Simulation summary

1. CuHgPu₂O₈ [Pm, No. 6]: DFT-r2SCAN minimum plutonium–oxygen bond distance d_min 1.84 Å, minimum copper–oxygen bond distance d_min 1.88 Å, minimum mercury–oxygen bond distance d_min 2.01 Å
2. r-BN [R3m, No. 160]: r2SCAN+rVV10 shifted to the HSE06 gap refractive index extrapolated to infinite wavelength 1.94, high-frequency dielectric constant ε_∞ 3.76, refractive index n (λ = 589 nm) 1.98, long-wavelength refractive-index anisotropy 0.369, Δn(589 nm) 0.398, Abbe number (ν_d) 35 [measured: BN (hexagonal layered (hBN), P63/mmc): size of the birefringence 0.9 (single crystal, at 250 nm, optically negative, imaging spectroscopic ellipsometry); BN (phase not stated): electronic permittivity 4.5; BN (zincblende, F-43m): refractive index 2.117 (nominally at 540-590 nm)]
3. Ba₃Sr₃Sb₂P₄ [P6̄2m, No. 189]: r2SCAN+rVV10 shifted to the HSE06 gap calculated energy difference ΔE (absorption onset minus band gap) 0.72 eV, E_onset (direct absorption, α = 10/μm) 2.04 eV
4. Na₃NbO₄ [C2/m, No. 12]: the Bethe-Salpeter equation (on r2SCAN's bands) E_b^BSE (lowest singlet exciton) 1.876 eV, ΔE_ST 522.1 meV, oscillator strength of the first bright exciton along its strongest polarization direction 0.5 per nm³, total oscillator strength f_tot of the first bright exciton 0.15 per nm³, energy spacing from the lowest singlet exciton (S_1) to the first nondark one 102 meV, first bright exciton energy above S_1 458 meV
5. Mn₂CrGa [P4/mmm, No. 123]: DFT-r2SCAN Drude plasma energy ħΩ_p 4.23 eV, rms band velocity at the Fermi level 4.39 ×10⁵ m/s, electrical resistivity times electron MFP 13.3 ×10⁻¹⁶ Ω m², minimum plasma frequency 3.41 eV, maximum plasma energy ħω_p 4.58 eV, ρ × λ (best axis) 12.2 ×10⁻¹⁶ Ω m²
6. orthorhombic MoB, calculated at 600 K: DFT-r2SCAN 50% thermal conductivity accumulation frequency at 100 nm grain size 164 cm⁻¹, 90% thermal conductivity accumulation frequency at 100 nm grain size 214 cm⁻¹
7. Mg₂Pd₃Bi₂ [R3m, No. 160]: DFT-r2SCAN minimum magnesium–palladium bond distance d_min 2.78 Å, minimum palladium–bismuth bond distance d_min 2.79 Å
8. wurtz-kesterite Li₂ZnSnSe₄, Al replacing Sn, at the allowed chemical potentials that minimize its formation energy: r2SCAN with HSE06 band edges formation energy in the +1 charge state with the Fermi level at the valence band maximum 0.72 eV, formation energy in the 0 charge state with the Fermi level at the valence band maximum 0.96 eV, formation energy in the -1 charge state with the Fermi level at the valence band maximum 1.56 eV
9. AlPSe3S [P1], at 300 K: r2SCAN+rVV10 lattice thermal conductivity (κ_l) along [100] 4.1 W/m·K, lattice thermal conductivity along the b axis 4.0 W/m·K, lattice thermal conductivity κ_l in the c direction 4.7 W/m·K
10. Ba₂Ca₂BiPO [I4mm, No. 107], calculated at 600 K: r2SCAN+rVV10 lattice contribution to the thermal conductivity 1.4 W/m·K, lattice thermal conductivity without isotope scattering 1.4 W/m·K, lattice thermal conductivity κ_L for 100 nm grains 1.1 W/m·K, thermal diffusivity due to phonons 0.96 mm²/s, heat capacity at constant volume (C_v) 1.44 MJ/(m³ K), C_v-weighted anharmonic phonon linewidth as % of frequency 5.9
11. RbSeO₂F [P2₁/m, No. 11], -0.8% biaxial strain parallel to (001): DFT-HSE06 (remark: doubtful) electron band mass 1.11 m_e
12. LaCo2B2N [I4/mmm]: DFT-r2SCAN CIELAB lightness 77, CIELAB a* (+ red, − green) 1, b* 0.00, CIELAB chroma C* 1
13. TlAlI4 [P21/c]: r2SCAN shifted to the HSE06 gap + spin-orbit coupling refractive index extrapolated to infinite wavelength 2.10, high-frequency dielectric constant ε_∞ 4.41, refractive index n (λ = 589 nm) 2.20, long-wavelength refractive-index anisotropy 0.020, Δn(589 nm) 0.024, Abbe number (ν_d) 16
14. ZrTe2 [R-3m]: r2SCAN+D4 b* component in CIE L*a*b* color space 13, lowest principal plasma energy 0.64 eV, median-to-maximum ratio of the plasma frequencies along the three principal axes 1, flat-surface solar absorptance 59 %, localised surface plasmon Q factor (−ε_1/ε_2) for 633 nm light 0.17, optical reflectivity at a wavelength of 633 nm 48 %
15. Pt(NH₃)₄Cl₂·4NH₃ [P2₁/c, No. 14]: r2SCAN+rVV10 energy above the ground-state hull 0.0 meV per atom, atomization energy per atom 3.42 eV/atom, density 2.08 g/cm^3, heat of formation with spin-orbit effects included -0.469 eV/atom
16. Zr₃As₄ [I4̄3d, No. 220]: PET-OMat-S (machine-learned potential) polycrystalline longitudinal elastic wave velocity v_l 5.010 km/s, speed of sound (shear waves, polycrystal) 2.602 km/s, Debye temperature derived from elastic moduli 321.4 K